DFT results

r2SCAN predicts that ordered VFe₂Ge₀.₅Si₀.₅ in P4/mmm, #123 has a formation energy of -0.2 eV per atom. Measurements on AgInTe2 (I-42d) find a formation enthalpy of -115 kJ/mol (at 298 K, by electromotive force measurements). rev-vdW-DF2 predicts that AgInTe2 in I-42d has a formation energy of -0.2 eV per atom. r2SCAN gives O4 Ra1 Ru1 in Pnma, #62 a formation energy of -1.8 eV per atom. HSE06 gives chalcopyrite MgSiP2 in I-42d a formation energy of -0.5 eV per atom. r²SCAN+rVV10 gives K3 Np1 Pm3 S8 in R3̄m, #166 a formation energy of -2.1 eV per atom. r2SCAN predicts that Np1 O6 Rb2 Tb1 in Fm3̄m, #225 has a formation energy of -2.9 eV per atom. r2SCAN predicts that ScFe6Ge4 in R-3m has a formation energy of -0.2 eV per atom. r²SCAN+rVV10 gives SbAs2Se6 in C2/c a formation energy of 0.0 eV per atom. r2SCAN gives Au3 Ba3 Cu1 in Imm2, #44 a formation energy of -0.6 eV per atom. r2SCAN predicts that Ga2 O6 Sr3 in P2₁/c, #14 has a formation energy of -2.6 eV per atom. In experiments on CdSeO4 (phase not stated), the formation enthalpy is -633 kJ/mol (single crystal, 298 K). HSE06 predicts that CdSeO4 in Cmcm has a formation energy of -0.9 eV per atom. r²SCAN+rVV10 predicts that C₁₃H₁₃O₅PW in P1̄, #2 has a formation energy of -0.3 eV per atom. r2SCAN gives Co1 S2 Zr6 in Pnnm, #58 a formation energy of -0.9 eV per atom. r2SCAN gives Al3 Ni4 Si2 in R3̄m, #166 a formation energy of -0.6 eV per atom. r²SCAN+rVV10 gives Cs2TcBr4Cl2 in C2/m a formation energy of -1.5 eV per atom. PET-OMat-S (machine-learned potential) predicts that Hg3 S3 Se1 Te2 Zn3 in Cm, #8 has a formation energy of -0.4 eV per atom. mBEEF gives Cu3In in Pm-3m a formation energy of 0.0 eV per atom. r2SCAN gives Ga1 Ge2 Ni7 in I4/mmm, #139 a formation energy of -0.2 eV per atom. MACE-MPA-0 (machine-learned potential) predicts that CuAl2Ga3O8 in R3m has a formation energy of -2.2 eV per atom. r²SCAN+U gives Li2Mn(HPO4)(PO4) in P21 a formation energy of -2.3 eV per atom. r2SCAN predicts that Y3InN in Pm-3m has a formation energy of -1.2 eV per atom. r²SCAN+rVV10 gives Li1 Nd1 O2 in P2₁/c, #14 a formation energy of -3.1 eV per atom. r2SCAN gives Ce7 Rh3 in P6₃mc, #186 a formation energy of -0.5 eV per atom. Measurements on TiS (P63/mmc) find a formation enthalpy of -65 kcal/mol (298 K). PET-MAD-S 1.6 (machine-learned potential) gives NiAs-type TiS a formation energy of -1.6 eV per atom.